DFT results

formula, symmetry, functional, result, lab value
AgCuF₄ (silver copper fluoride), C2/c, r2SCAN+U, local magnetic moment on Ag 0.56 Bohr magnetons; local magnetic moment on Cu -0.76 Bohr magnetons, -
CoF₈H₂Na₂, C2/m, r2SCAN+U, local magnetic moment on Co 0.85 Bohr magnetons, -
KLiReF6, P-31c, r2SCAN meta-GGA, local magnetic moment on Re 1.49 Bohr magnetons; local magnetic moment on F 0.07 Bohr magnetons, -
intermetallic Cr₂FeNi, Pmmm, r2SCAN meta-GGA, local magnetic moment on Fe 2.98 Bohr magnetons; local magnetic moment on Ni 0.63 Bohr magnetons, -
NiPt, Pmma, r2SCAN meta-GGA, local magnetic moment on Ni 1.00 Bohr magnetons; local magnetic moment on Pt 0.43 Bohr magnetons, "Ni0.5Pt0.5 (alloy, Fm-3m): ordered moment = 0.28 μB (for Ni, magnetic diffuse neutron scattering), ordered moment = 0.17 μB (for Pt, magnetic diffuse neutron scattering)"
KPb2NpBr8, P2/m, r2SCAN+U, local magnetic moment on Np 3.78 Bohr magnetons, -
intermetallic MgMnNiRh, F-43m, r2SCAN meta-GGA, local magnetic moment on Mg -0.06 Bohr magnetons; local magnetic moment on Mn 3.79 Bohr magnetons; local magnetic moment on Ni 0.63 Bohr magnetons; local magnetic moment on Rh 0.37 Bohr magnetons, -
intermetallic Y₆NiRh, Pmc2₁, r2SCAN meta-GGA, local magnetic moment on Ni 0.09 Bohr magnetons; local magnetic moment on Rh 0.06 Bohr magnetons, -
intermetallic Y₄Mg₅, I4/mmm, r2SCAN meta-GGA, local magnetic moment on Y 0.06 Bohr magnetons, -
La₄NSbSn, Cmcm, r2SCAN+rVV10, local magnetic moment on Sn -0.03 Bohr magnetons, -
NpO₈P₂Rb, C2/m, r2SCAN meta-GGA, local magnetic moment on Np 1.81 Bohr magnetons, -
La2MnIr3Sb4, P-4m2, r2SCAN meta-GGA, local magnetic moment on Mn 3.94 Bohr magnetons, -
YCu3O4, Pm-3n, r2SCAN+U, local magnetic moment on Cu 0.43 Bohr magnetons; local magnetic moment on O 0.20 Bohr magnetons, -
RbKCuF₆ (rubidium potassium copper fluoride), P312, r2SCAN meta-GGA, local magnetic moment on Cu 0.53 Bohr magnetons, -
ordered Hf₀.₅Ti₀.₅Fe₂, P-3m1, r2SCAN meta-GGA, local magnetic moment on Hf -0.54 Bohr magnetons; local magnetic moment on Ti -1.10 Bohr magnetons, -
AlCr₄Te₈ (aluminum chromium telluride), F-43m, r2SCAN+rVV10, local magnetic moment on Cr 3.10 Bohr magnetons, -
intermetallic GdMo₂Al₄, I4/mmm, r2SCAN meta-GGA, local magnetic moment on Gd 7.14 Bohr magnetons; local magnetic moment on Mo -0.16 Bohr magnetons, -
intermetallic Ca₆RhBi₂, P-62m, r2SCAN+rVV10, local magnetic moment on Rh -0.21 Bohr magnetons; local magnetic moment on Bi 0.04 Bohr magnetons, -
RbCu₂OsCl₈ (rubidium copper osmium chloride), P-1, r2SCAN+U+rVV10, local magnetic moment on Cu 0.24 Bohr magnetons; local magnetic moment on Os 1.27 Bohr magnetons, -
Li₃PaPu₂Se₆ (lithium protactinium plutonium selenide), C2/m, r2SCAN meta-GGA, local magnetic moment on Pa 1.08 Bohr magnetons; local magnetic moment on Pu 5.08 Bohr magnetons, -
intermetallic TiMn₂Co, F-43m, r2SCAN meta-GGA, local magnetic moment on Ti -0.09 Bohr magnetons; local magnetic moment on Co 1.28 Bohr magnetons, -
C₁₄H₂₈MnN₆O₄S₂, P-1, r2SCAN+rVV10, local magnetic moment on Mn 4.20 Bohr magnetons, -
SrYbF₅ (strontium ytterbium fluoride), C2/c, r2SCAN meta-GGA, local magnetic moment on Yb 0.97 Bohr magnetons, -
K2PbNiO4, C2, r2SCAN+U, local magnetic moment on Ni 1.63 Bohr magnetons, -